Formula	Symmetry	Case	Theory	Remark	Result	expt.
LaNiO4	P-1	+2% uniaxial strain along [001], other dimensions held	PBEsol+DMFT	-	largest lasting moment of a d shell in the paramagnet 1.060 μB; largest instantaneous moment of a d shell 1.364 μB	-
tetragonal beryllium iodide	I4₁/acd, No. 142	temperature: 600 K	r²SCAN+rVV10	-	lattice thermal conductivity within one 100 nm grain (a) 0.36 W/(m K); lattice thermal conductivity within one 100 nm grain (b) 0.36 W/(m K); lattice thermal conductivity within one 100 nm grain (c) 0.50 W/(m K)	-
monoclinic VSrF₅	P2₁/c, No. 14	-	r²SCAN+U	-	elastic constant (C44) 22.7 GPa; elastic constant (C55) 23.1 GPa; elastic constant (C66) 27.7 GPa; elastic constant (C15) 4.4 GPa; elastic constant (C25) -1.7 GPa; elastic constant (C35) 0.8 GPa	-
tetragonal InWRh₂	P4/mmm, No. 123	-	DFT-r2SCAN	-	calculated band gap 0.0 eV	-
tetragonal Ru₂MoNb₃	P4/mmm, No. 123	-0.75% uniaxial deformation along [001]	MS0	-	reflectance at 589 nm 63.28 %; refractive index at 589 nm 4.389; extinction coefficient at 589 nm 4.332; refractive index at 193 nm 0.987; extinction coefficient at 193 nm 3.170	-
P6₃/mmc Ti₂GaN (0001)/Fm-3m PrH₂ (111)	-	-	r²SCAN+rVV10	-	work of separation 2.54 J/m²; shortest distance across 1.96 Å; contact potential 1.97 eV	-
Pd4Ag3Sb	I4/mmm	-	DFT-r2SCAN	-	electrons per atom (filled shells, Pd 4d) 9.5; band centre from the Fermi level (filled shells, Pd 4d) -2.73 eV; electrons per atom (filled shells, Ag 4d) 9.8; band centre from the Fermi level (filled shells, Ag 4d) -4.53 eV; electrons per atom (filled shells, Sb 5s) 1.6; band centre from the Fermi level (filled shells, Sb 5s) -10.26 eV	-
tetragonal SnCd₂GeP₄	I-4, No. 82	vanadium substitutional on tin	r²SCAN with HSE06 band edges	-	unpaired electrons (charge +1) 0.00; unpaired electrons (charge 0) 1; unpaired electrons (charge -1) 2	-
TaRh2Zn	I4/mmm	-	DFT-r2SCAN	-	states at the Fermi level per eV per atom of its element (Ta 5d) 0.43; states at the Fermi level per eV per atom of its element (Rh 4d) 0.22; states at the Fermi level per eV per atom of its element (Zn 3d) 0.008	-
Sr3PtO6	R-3	-	DFT-r2SCAN	-	calculated band gap with spin-orbit coupling 0.00 eV	-
triclinic Cr₂MgF₁₂	P-1, No. 2	-	r²SCAN+U+rVV10	-	Curie temperature 7.5 K; mean field temperature 11 K; Curie Weiss temperature 11 K; magnon bandwidth 11 meV; spin wave stiffness 16 meV Å²; exchange stiffness 0.07 pJ/m	-
Mn2NiMg3	P4/mmm	-	LAK	doubtful: it includes the strain energy of another functional's geometry	formation energy 0.1 eV/atom	-
tetragonal WV₂Nb	P4/mmm, No. 123	-	DFT-r2SCAN	-	magnetic moment 0.0 μB/atom	-
tetragonal CuLi₂NaBr₄	I-42m, No. 121	magnesium substitutional on lithium	r²SCAN+rVV10 with HSE06 band edges	-	unpaired electrons (charge +1) 0.00; unpaired electrons (charge 0) 1; unpaired electrons (charge -1) 0.00	-
orthorhombic lithium manganese phosphate	Pnma, No. 62	-	r²SCAN0	-	lattice constant a 10.379 Å; lattice constant b 6.066 Å; lattice constant c 4.699 Å	a = 10.419, b = 6.088, c = 4.73 Å (150 K, four-circle X-ray diffraction, on the paper's own axes)
orthorhombic Al₄GaN₅	Immm, No. 71	+1.5% uniaxial deformation along [010]	DFT-HSE06	-	calculated band gap 4.4 eV	-
triclinic Ti₅Mn₆Ge₇O₃₀	P-1, No. 2	-	r²SCAN+U	without LO-TO splitting	highest zone-center phonon 906 cm-1	-
hexagonal molybdenum triiodide	P6₃/mcm, No. 193	-	r²SCAN+U+rVV10	-	bulk modulus 13 GPa	-
tetragonal SnIn₂La	P4/mmm, No. 123	-	DFT-r2SCAN	-	absorption of a small sphere in water (400 to 700 nm) 16 μm²/μm³; absorption of a small sphere in water (700 to 1350 nm) 3.6 μm²/μm³	-
hexagonal ZnY₆Sb₂	P-62m, No. 189	-	r²SCAN+rVV10	-	quadrupole coupling size (Sb) 8.47 MHz; highest NQR line (Sb) 2.54 MHz	-
trigonal Ca₂SrO₃	P-3m1, No. 164	missing oxygen atom, Wyckoff position 1b at (0, 0, 0.5), most favourable chemical potential limit for the defect	r²SCAN with HSE06 band edges	further charges may be stable	formation energy with Fermi level at valence band top (charge +2) -4.97 eV; formation energy with Fermi level at valence band top (charge +1) -2.71 eV; formation energy with Fermi level at valence band top (charge 0) 1.22 eV	-
orthorhombic V₂NbSi₆	C222, No. 21	-	DFT-PBEsol	-	density of states within about 0.2 eV of the Fermi level 0.517 states/eV per atom	-
orthorhombic Ir₂MoTi₃	Cmmm, No. 65	-	DFT-r2SCAN	-	unscreened plasma energy of free electrons 3.53 eV; least unscreened plasma energy over polarisations 3.05 eV; lowest plasmon 11.51 eV; sunlight absorbed by an opaque piece 39 %; daylight through a 10 nm film 11 %; width of hyperbolic range 0.00 eV	-
monoclinic Pt₂NiTe₄	C2/m, No. 12	-	DFT-r2SCAN	-	electrons per atom (filled shells, Ni 3d) 8.9; band centre from the Fermi level (filled shells, Ni 3d) -1.74 eV; electrons per atom (filled shells, Pt 5d) 8.8; band centre from the Fermi level (filled shells, Pt 5d) -4.02 eV; electrons per atom (filled shells, Te 5s) 1.9; band centre from the Fermi level (filled shells, Te 5s) -12.19 eV	-
tetragonal Be₄CuO₅	P-4m2, No. 115	-	r²SCAN+U	-	density 3.94 g/cm³; energy above competing phases 22 meV/atom	-
orthorhombic Y₃GeN	Cmcm, No. 63	-	DFT-r2SCAN	-	mean Bader basin volume (Y) 17.8 Å³; mean Bader basin volume (Ge) 35.1 Å³; mean Bader basin volume (N) 16.8 Å³	-
tetragonal Os₂AcCaN₄	I4/mmm, No. 139	-	DFT-r2SCAN	-	nearest neighbours (Os–N) 1.94 Å; nearest neighbours (Ac–N) 2.73 Å; nearest neighbours (Ca–N) 2.73 Å	-
tetragonal AuCu₂Y₄Sb₈	I-42m, No. 121	-	DFT-r2SCAN	-	bulk modulus 73 GPa	-
Si₀.₇₂Y₀.₂₈O₀.₅₇₂N₀.₈₅₈ glass	-	-	r²SCAN+rVV10	a learned potential made the glass	density 3.59 g/cm³	-
orthorhombic GaAgSr₂ (010) surface	Amm2, No. 38	film 6.8 angstroms in thickness	HISS	doubtful: it includes the strain energy of another functional's geometry	surface energy 0.6 J/m2	-
monoclinic TiURbO₅	C2/c, No. 15	-	r²SCAN+U	-	volume 17 Å³/atom	-
Hf₀.₈₅Lu₀.₀₉Sr₀.₀₆O₀.₇₅₈N₀.₇₅₈ glass	-	-	r²SCAN+rVV10	a learned potential made the glass	density 9.73 g/cm³	-